Calculated properties

Formula  Symmetry  System  Functional  Remark  Net magnetic moment [μB per atom]  experimental value
CaMnSe2  P3m1  -  r2SCAN  -  0.0  -
G-phase Ti6Co7Al16  -  -  r2SCAN  -  0.1  -
La3MnBi5  P63/mcm  -  r2SCAN  -  0.4  -
V2Cu3Ni3  Pmmm  +3.6% uniaxial strain along [010]  r2SCAN  -  0.6  -
PrThCo4  R3m  -  r2SCAN  4f moments left out  0.0  -
EuAu2In4  Pnma  -  r2SCAN  -  0.0  -
RhCu3  Pmmm  cell parameters taken from AuCu3  HSE06  -  0.2  -
SrCrSn2F8  Pmmm  -  r2SCAN+U  -  0.0  -
TaVCo6  Pmm2  -  r2SCAN  doubtful  0.8  -
EuIrAl4Si2  P4/mmm  -  r2SCAN  -  0.0  saturation moment per atom = 0.875 μB (tetragonal ordered KCu4S3-type, single crystal, 2 K, isothermal magnetization)
PdMn  P4/mmm  -  PBEsol  -  0.0  -
La2MnPt3As4  P-4m2  (001)-layered antiferromagnetic order  HSE06  -  0.0  -